When hcp cadmium (under an applied pressure of 4 GPa) is calculated with PBE+D4 (remark: without LO-TO splitting), the highest-frequency Γ mode without LO–TO splitting is 138 cm^-1. We ran DFT (PBE) on WMoS4 (Cm) and found that its calculated direct band gap is 1.244 eV. In the lab, Mo0.5W0.5S2 (alloy, 2H, P63/mmc) shows a smallest direct gap of 1.94 eV (80 K, reflectance spectroscopy). We ran DFT (PBEsol) on Ca2MgH4P2O10 (P-1) and found that its maximum first-shell bond length around calcium is 2.726 Å. We ran DFT (PBEsol) on fluorite cadmium fluoride (Fm-3m) (under an applied pressure of 12 GPa) and found that its mean atomic volume is 12.0 Å^3/atom. As measured, CdF2 (Fm-3m) at ambient pressure has a volume of 13.03 Å³/atom (diffraction). We ran DFT (PBE) on Ta3Ni (Pm-3m) and found that its mean atomic volume is 16.6 Å^3/atom. When Ti4Mo3Zn (Im-3m) is calculated with r2SCAN meta-GGA, the magnetic moment per atom is 0.00 μB/atom. We ran rev-vdW-DF2 on a Br-for-Se substitution (Br_Se) in hafnium diselenide (P-3m1) (-3% (0001) epitaxial strain, dopant fraction 1/18) (remark: doubtful: it includes the strain energy of another functional's geometry) and found that its substitution energy is -0.39 eV. We ran r2SCAN+rVV10 on NaLaSnSe4 (Pmc21) and found that its heat of formation is -1.30 eV per atom. When Ba2SrBiN (Amm2) is calculated with r2SCAN+rVV10, the mean atomic volume is 31.8 Å^3/atom. We ran DFT-LDA on CsCl-type LaCd and found that its single-crystal elastic constant C44 is 37.16 GPa and its ν (Hill average) is 0.355. We ran DFT-LDA on Ag2CuRu (P3m1) and found that its calculated E_gap is 0.00 eV. We ran DFT (PBE) on 4H-zinc sulfide(10-10) surface (P63mc) (6.7 Å thick) and found that its surface formation energy is 0.46 J/m2.